Benchmark for NaHF2 (R-3m)

Lattice constant c: calculated: PBE 13.87 Å; r2SCAN 13.74 Å; PBEsol 13.77 Å | lab: 13.76 Å (298 K, X-ray powder diffraction with a tungsten internal standard)
Heat capacity at 300 K: calculated: PBEsol 70.56 J/(K mol NaHF2); PET-OMAD-S (machine-learned potential) 71.08 J/(K mol NaHF2) | lab: 75 J/(mol K) (heat capacity, 298 K); 75 J/(mol K) (heat capacity, 298.15 K, evaluated compilation)
Density: calculated: PBE 2.058 g/cm³; r2SCAN 2.216 g/cm³; r²SCAN+rVV10 2.26 g/cm³; HSE06 2.14 g/cm³; PBEsol 2.16 g/cm³ | lab: 2.14 g/cm³
Entropy at 300 K: calculated: PET-OMAD-S (machine-learned potential) 89.28 J/(K mol NaHF2); PBEsol 87.64 J/(K mol NaHF2) | lab: 90.9 J/(mol K) (standard entropy, 298 K); 91 J/(mol K) (standard entropy, trigonal, 298 K)
Volume: calculated: PET-MAD-S 1.6 (machine-learned potential) 11.66 Å³/atom; PBE+D3(BJ) 12.32 Å³/atom; optB88-vdW 12.15 Å³/atom; SevenNet-0 (machine-learned potential) 12.32 Å³/atom; PET-OMAD-S (machine-learned potential) 12.11 Å³/atom; PBE 12.51 Å³/atom; HSE06 11.99 Å³/atom; PBEsol 11.92 Å³/atom; LDA 10.95 Å³/atom; r2SCAN 11.62 Å³/atom; MACE-MPA-0 (machine-learned potential) 12.68 Å³/atom; r²SCAN+D4 11.41 Å³/atom; SevenNet-l3i5 (machine-learned potential) 12.36 Å³/atom; PBEsol+D3(BJ) 11.62 Å³/atom | lab: 11.98 Å³/atom (diffraction)
Highest zone-center phonon (calculated without LO-TO splitting): calculated: PET-OMAD-S (machine-learned potential) 1715 cm⁻¹; PBE 1475 cm⁻¹; PBE+D4 1583 cm⁻¹; LDA 1822 cm⁻¹; optB86b-vdW 1579 cm⁻¹; MACE-MPA-0 (machine-learned potential) 1560 cm⁻¹; r2SCAN 1426 cm⁻¹; PBEsol 1710 cm⁻¹ | lab: 1500 cm⁻¹ (A2u, HF2 asymmetric stretch, broad band, vibrational and neutron spectroscopy)
Formation energy: calculated: N12 -2.299 eV/atom; SevenNet-l3i5 (machine-learned potential) -2.285 eV/atom; PET-MAD-S 1.6+D3(BJ) (machine-learned potential) -2.42 eV/atom; RPBE -2.303 eV/atom; revTPSS -2.149 eV/atom; PBE -2.254 eV/atom; HSE06 -2.342 eV/atom; LDA -2.442 eV/atom; SevenNet-0 (machine-learned potential) -2.25 eV/atom; PET-MAD-S 1.6 (machine-learned potential) -2.396 eV/atom; PBEsol -2.294 eV/atom; r2SCAN -2.387 eV/atom; r²SCAN+rVV10 -2.411 eV/atom; PBE+D4 -2.291 eV/atom | lab: -920.5 kJ/mol, or -2.385 eV/atom (formation enthalpy, 298.15 K, evaluated thermochemical table)
Lattice constant a: calculated: PBEsol 3.487 Å; PBE 3.535 Å; r2SCAN 3.426 Å | lab: 3.468 Å (298 K, X-ray powder diffraction with a tungsten internal standard); 3.474 Å (diffraction); 3.5 Å (F5_1 type)